DFT results

HSE06 run on tetragonal Cs2Ca2BiSb [P4mm] finished: calculated Eg = 1.98 eV
r2SCAN+rVV10 run on monoclinic (HI)(I2) [P2_1/c] finished: calculated Eg = 1.64 eV
HISS run on tetragonal LaAu2GeSi [I4mm] finished: calculated Eg = 0.00 eV
HSE06 run on NaSbSeS [R3m] finished: calculated Eg = 1.38 eV
HSE06 run on orthorhombic carborundum (SiC) [I2_12_12_1], (001)-plane biaxial strain: -1% finished: calculated Eg = 0.16 eV; vs measured: unstrained SiC (2H, P63mc): band gap = 3.3 eV
r2SCAN run on monoclinic RbCeF5 [C2/c] finished: calculated Eg = 2.96 eV
r2SCAN run on orthorhombic Rh2GeP [Pmc2_1] finished: calculated Eg = 0.00 eV
GW (G0W0 from PBE) run on anatase titania [I4_1/amd], (001)-plane biaxial strain: -1% finished: calculated Eg = 3.73 eV; vs measured: unstrained TiO2 (anatase, I41/amd): band gap = 3.2 eV (bulk)
HSE06 run on LaAu2GaSn [P4/nmm], (100) surface, 4.5 Å film finished: calculated Eg = 0.00 eV
PBEsol run on monoclinic ZnTi5N6 [C2/m] finished: calculated Eg = 0.00 eV
TASK run on rhombohedral RbYBiH [R3m], with the lattice vectors of RbInBiH finished: calculated Eg = 2.62 eV
HSE06 run on triclinic KCrH4 [P-1] finished: calculated Eg = 4.24 eV
PBEsol+DMFT run on tetragonal Bi2FeAlO6 [P4/mmm] finished: calculated Eg = 0.31 eV
HSE06 run on Tl2CdSe4 [I-4] finished: calculated Eg = 0.91 eV; vs measured: band gap = 0.84 eV (thiogallate type)
r2SCAN+U run on MnTa2O6 [P42/mnm] finished: calculated Eg = 2.31 eV
HISS run on Li2HgBr4 [I-4] finished: calculated Eg = 4.20 eV
HSE06 run on HfSiO4 [I41/amd], +2% biaxial strain in the (110) plane finished: calculated Eg = 7.04 eV; vs measured: unstrained HfSiO4 (amorphous): band gap = 6.0 eV
r2SCAN run on monoclinic Ba2In2Ge2As [C2/m] finished: calculated Eg = 0.00 eV
r2SCANh run on NaBC [P63/mmc], -3% biaxial strain in the (0001) plane finished: calculated Eg = 1.52 eV
HSE06 run on orthorhombic BaLa2TiN4 [Cmcm] finished: calculated Eg = 2.02 eV
HSE06 run on B20 RuGe finished: calculated Eg = 0.62 eV; vs measured: band gap = 0.15 eV (B20 cubic, ceramic, electrical resistivity)
HSE06 run on monoclinic Sr2Mn2Si2C [C2/m] finished: calculated Eg = 0.00 eV
r2SCAN run on monoclinic MgAuZn11 [C2/m] finished: calculated Eg = 0.00 eV
r2SCAN run on Sr2BaNbO6 [C2/m], on the lattice of Sr2CaNbO6 finished: calculated Eg = 0.00 eV